Simulation summary

1. NaH4F5 in I41/a, tetragonal: GGA-PBE density 1.80 g/cm³, energy above competing phases -14 meV/atom, cohesive energy 3.47 eV/atom
2. CdMnSe2 in P-4m2: r2SCAN+rVV10 largest atomic moment 4.24 μB, magnetisation 0.00 T, lead of parallel spins over the best other order -78 meV per magnetic atom
3. HfRhCoAl in P4mm: GGA-PBEsol density 10.70 g/cm³, mean distance to the nearest neighbour 2.611 Å, lattice constant a 3.115 Å, lattice constant c 5.874 Å, mean distance from the Hf site to its 14 nearest neighbours 2.847 Å
4. Na3LiCl4 in Pm-3m: GGA-PBE (remark: doubtful: the cell and its end members may not have kept one structure) energy of mixing from LiCl and NaCl in the Fm-3m structure 25.45 meV/atom
5. ZnCd7S2Se2Te4 in Pm, monoclinic: PET-OMat-S (machine-learned potential) shear modulus (Hill average) 15.27 GPa, Young's modulus (Hill average) 40.78 GPa, highest zone-centre vibration of the computed cell 251.2 cm⁻¹, energy of mixing from Cd4SSeTe2 and Zn4SSeTe2 in the R3m structure -2.804 meV/atom, Poisson's ratio (Hill average) 0.335, longitudinal speed of sound in a polycrystal 3.414 km/s
6. NiIn2Sn in P-3m1, trigonal: r2SCAN meta-GGA density 7.79 g/cm³, energy above competing phases 39 meV/atom, cohesive energy 3.29 eV/atom, states at Fermi level 0.34 per eV per atom
7. RbFe2Cl2F5 in P4/mbm, tetragonal: HSE06 hybrid DFT computed least direct gap 3.99 eV
8. rhombohedral SbI3 in R-3, rhombohedral, two-dimensional structure, 1 layer: r2SCAN+D3(BJ) cleavage energy 0.18 J/m²
9. HfTiCl4 in Pmmn, orthorhombic: r2SCAN+D4 density 5.00 g/cm³, energy above competing phases 22 meV/atom
10. Y2IrPtP2 in P-6m2, hexagonal: PET-OMAD, harmonic (on a structure that the potential relaxed and DFT didn't) lowest optical phonon at Γ (negative if imaginary) by a learned potential 76 cm⁻¹, highest phonon at Γ without the LO shift by a learned potential 347 cm⁻¹, lowest phonon among the waves that double the cell (negative if imaginary) by a learned potential 41 cm⁻¹, most imaginary phonon (negative, or 0 if there is none) by a learned potential 0 cm⁻¹, top of the phonon spectrum by a learned potential 384 cm⁻¹, mean phonon frequency by a learned potential 173 cm⁻¹
11. In2AlSb3 in I-4m2, tetragonal: PET-MAD-S 1.6+D3(BJ) (machine-learned potential) volume 32.5 Å³ per atom
12. Na3Al(BO3)2 in P-3m1, trigonal: r2SCAN meta-GGA electronic permittivity by r2SCAN 2.48
13. cubic ReO3 in Pm-3m, -0.75% uniaxial strain along [110]: GGA-PBEsol lowest optical phonon at the zone centre (negative if imaginary) 365.9 cm⁻¹, electron-phonon coupling constant λ 0.185, electrons' mean free path at 300 K 28.34 nm
14. γ-In2S3 in P-3m1, trigonal: r2SCAN, averaged at 300 K mean hole mass 0.89 mₑ
15. InSbO4 in I41md, tetragonal: r2SCAN, with faces that a learned potential relaxed and DFT didn't formation energy of a 5 nm particle, from slabs that a learned potential relaxed and DFT didn't -1.531 eV per atom
16. L12 HfPt3 in Pm-3m: r2SCAN meta-GGA shear modulus 119 GPa, Young's modulus 309 GPa
17. BaSn2O3 in R-3m, rhombohedral: r2SCAN meta-GGA formation energy -1.81 eV per atom
18. SnSe doped to 10^18.9 cm⁻³ with sodium and grown at 400 °C with the anion chemical potential a fraction 1 of the way from the anion-poor to the anion-rich limit: HSE (33% exact exchange) with charged-cell correction acceptor level 0.00300 eV
19. ZnMnO2 in P3m1, trigonal: r2SCAN+U magnetic moment 0.00 μB per atom
20. Sn3Ge4Si3 in Cm, monoclinic: GGA-PBE volume 26.2 Å³ per atom
21. TaRe2Te3 in Pm, monoclinic: r2SCAN+rVV10 magnetic moment 0.00 μB per atom
22. CsICl2 in R-3m, rhombohedral: r2SCAN+rVV10 volume 34.3 Å³ per atom; vs experimental value: volume 35.27 Å³/atom (diffraction)
23. HfSe2, two-dimensional structure, two layers, turned 180°, Se over Se: PBE+D3(BJ) binding energy of the two layers 0.278 J/m²
24. RaPtSi in P213, cubic: r2SCAN meta-GGA density 9.61 g/cm³, energy above competing phases -185 meV/atom, cohesive energy 4.88 eV/atom, states at Fermi level 0.21 per eV per atom
25. PbBr2 in P-62m, hexagonal: HSEsol computed band gap 2.98 eV; vs experimental value: PbBr2 (Pnma): optical gap 3.93 eV (8 K, two-photon excitation spectroscopy)
26. wurtzite BP, -1.2% biaxial strain in the (11-20) plane: GFN1-xTB (tight binding) volume 11.7 Å³ per atom; vs experimental value: unstrained BP (F-43m): volume 11.68 Å³/atom (diffraction)
27. ZnPTe3 in C2/m, monoclinic, two-dimensional structure, 2 layers: PBE+D3(BJ) cleavage energy 0.37 J/m²
28. SrGeN2 in Cmce, orthorhombic: r2SCAN meta-GGA density 5.16 g/cm³, cohesive energy 4.50 eV/atom
29. ScAlF6 in Fm-3m: G0W0 with the Bethe-Salpeter equation (from r2SCAN) computed optical gap by G0W0 and the Bethe-Salpeter equation 9.25 eV, energy of the lowest direct exciton by G0W0 and the Bethe-Salpeter equation 9.25 eV, computed binding energy of the exciton that the optical gap counts 3.19 eV
30. Rb2CuAuBr6 in I4/mmm, tetragonal: HSE06 hybrid DFT computed band gap 0.70 eV
31. Ti2O3F in Amm2, orthorhombic: r2SCAN+rVV10 width of the clear window above the lowest plasmon 2.19 eV, width of the hyperbolic range of photon energy 0.73 eV, chroma C* 12, lightness L* 40, redness a* -4, yellowness b* -11
32. LiPbF3 in R3c, rhombohedral: r2SCAN with spin-orbit coupling spin splitting at the valence edge in r2SCAN 5 meV, Rashba coefficient of the valence edge in r2SCAN 0.15 eV Å, share of the valence edge's spins on one axis in r2SCAN 99 %, spin splitting at the conduction edge in r2SCAN 6 meV, Rashba coefficient of the conduction edge in r2SCAN 0.16 eV Å